Calculated properties

Calculations on ScZr2Co3 [P4/mmm, tetragonal] with DFT (r2SCAN) yield a theoretical energy gap of 0.0 eV.

With DFT (r2SCAN), we obtain for malayaite (CaSnSiO5) an energy spacing of the two uppermost valence bands of 0.27 eV.

With mBEEF, we obtain for rock-salt MgTe (uniaxially strained by +1% along [001]) an average volume per atom of 26 A^3/atom. As measured, unstrained MgTe (P63mc) has a volume of 32.42 Å³/atom (diffraction).

Calculations on Cu3VS3Se [R3m, rhombohedral] with WC yield a theoretical energy gap of 0.9 eV.